Simulation summary

r2SCAN+SOC predicts that the (100) surface of TiNb7 (I4/mmm) (4.6 Å film) has a work function φ of 4.44 eV.
PBEsol predicts that tetragonal Ni3Pd (#139) has an elastic stiffness constant C12 of 188.9 GPa, an elastic stiffness constant C13 of 177.2 GPa, an elastic stiffness constant C33 of 301.0 GPa, an elastic stiffness constant C44 of 121.6 GPa, a largest local magnetic moment (spin contribution) of 0.720 Bohr magnetons and a polycrystalline Poisson's ratio ν (Hill average) of 0.319.
r2SCAN predicts that monoclinic Mn3FeCr8O16 (#8) has a mean Fe spin magnetic moment including the spin polarization it induces of 3.88 Bohr magnetons.
r2SCAN+rVV10 predicts that monoclinic Sr4NpN4 (#12) has a nearest-neighbour Np–N distance of 2.00 Å and a nearest-neighbour Sr–N distance of 2.52 Å.
learned potential, on a structure that it relaxed and DFT didn't gives orthorhombic SmNiSi3 (131) (#65) a CO adsorption energy E_ads by machine-learned force field (MLFF-optimised geometry, not re-optimised with DFT) of -1.45 eV.
r2SCAN predicts that η-phase (Nb3Ni2Si) has a D(EF) of 0.71 per eV per atom.
r2SCAN+D4 gives zinc-blende ZnS (F-43m) (+2% uniaxial strain along [001]) (remark: without LO-TO splitting) a maximum zone-center phonon frequency (no LO-TO splitting) of 279 cm^-1. As measured, unstrained ZnS (F-43m) has a highest zone-centre phonon of 277 cm⁻¹ (Raman scattering at room temperature).
r2SCAN predicts that cubic perovskite BaCrO3 (remark: not the ground state) has an average DOS within approximately ±0.2 eV of the Fermi level of 0.690 states/eV per atom, a DOS spin polarization near EF of 100 % and a largest local magnetic moment (spin contribution) of 1.901 Bohr magnetons.
BEEF-vdW gives orthorhombic TaV3Ir2Co4 (#26) an average DOS within approximately ±0.4 eV of the Fermi level of 0.979 states/eV per atom.
r2SCAN gives Ag6AuIn (P-6m2) an interband imaginary permittivity ε″ at 3 eV of 3.5 and an interband imaginary permittivity ε″ at 5 eV of 4.0.
r2SCAN gives Ca3Ti2O7 (Cmcm) an E(VB) − E(VB−1) of 0.00 eV.
r2SCAN predicts that orthorhombic Fe5Rh6Cu (#65) has a nearest-neighbour Fe–Rh distance of 2.55 Å and a nearest-neighbour Rh–Cu distance of 2.61 Å.
r2SCAN+D3(BJ) predicts that a Se substitutional on C in rhombohedral Ti3AlC (#166) (1 out of 7) has a ΔE_sub of 3.27 eV.
r2SCAN gives MgCd2ZnO4 (Imma) (at 300 K) a phonon frequency at 50% of cumulative κ_lat (grain size 100 nm) of 74 cm^-1 and a phonon frequency at 90% of cumulative κ_lat (grain size 100 nm) of 258 cm^-1.
HSE06 predicts that monoclinic BaAs2O6 (#15) (+0.75% uniaxial deformation along [001]) has a calculated bandgap of 4.97 eV.
r2SCAN+rVV10 gives amorphous Hf49Ti23Zr16Sc12 oxide (remark: a learned potential made the glass) a density d of 6.99 g/cm³.
r2SCAN with HSE06 band edges predicts that Zn on the N site in orthorhombic Zn2TaN3 (#36) (Wyckoff 4a, (x, y, z) = (0, 0.35, 0.86), μi fixed by the compound's decomposition products) (remark: further charges may be stable) has a formation energy at the VBM for charge state -3 of 15.15 eV.
r2SCAN gives orthorhombic InZn (#59) (at the lattice parameters of InSn) (remark: doubtful: it relaxed to a cell whose proportions differ from the given one's by over 8%) an average DOS within approximately ±0.2 eV of the Fermi level of 0.464 states/eV per atom, a mean magnitude of the group velocity on the Fermi surface of 10.72 10⁵ m/s, a direction-averaged Drude plasma frequency of 8.953 eV and a (ρλ)_avg over directions of 8.475 10⁻¹⁶ Ω m².
r2SCAN + spin-orbit coupling predicts that holes in 2H-tungsten ditelluride (#194) (remark: The undoped crystal's own electrons and holes change the coefficient by 10 μV/K or more up to 10¹⁹ per cm³ at 900 K, and the second set's often at heavier doping and lower temperature too. Those values hang on the gap, and on giving electrons and holes the same relaxation time. r2SCAN usually makes a gap too narrow. HSE06 gives these bands a gap of 0.98 eV) has a S at carrier concentration 1e+18 cm⁻³ and T = 300 K of 486 μV K⁻¹, a S at carrier concentration 1e+19 cm⁻³ and T = 300 K of 291 μV K⁻¹, a S at carrier concentration 1e+20 cm⁻³ and T = 300 K of 122 μV K⁻¹ and a S at carrier concentration 1e+21 cm⁻³ and T = 300 K of 34 μV K⁻¹.
r2SCAN + spin-orbit coupling predicts that holes in HgC4N2H4Br2 (C2/m) has a largest ratio of power factor to scattering time at room temperature of 16 ×10¹⁰ W/(m K² s), a largest ratio of power factor to scattering time at 600 K of 27 ×10¹⁰ W/(m K² s) and a largest ratio of power factor to scattering time at 900 K of 33 ×10¹⁰ W/(m K² s).
r2SCAN gives TaW8 (I4/mmm) a tantalum 5d occupation number per atom of 4.0, an occupied Ta 5d band center relative to the Fermi level of -2.75 eV, a tungsten 5d occupation number per atom of 4.9 and an occupied W 5d band center relative to the Fermi level of -3.03 eV.
r2SCAN gives hexagonal ZnWN2 (#194) (elements: metals) a lowest E_f (antisite pair) of 5.87 eV.
r2SCAN+D3(BJ) gives trigonal HfPt2S3Se3 (#156) an a-axis lattice constant of 3.638 Å and a c of 16.50 Å.
PET-OMat-S (machine-learned potential) gives tetragonal Cd4Co (#87) (+0.75% equibiaxial strain in (001)) an average volume per atom of 19.7 Å3/atom.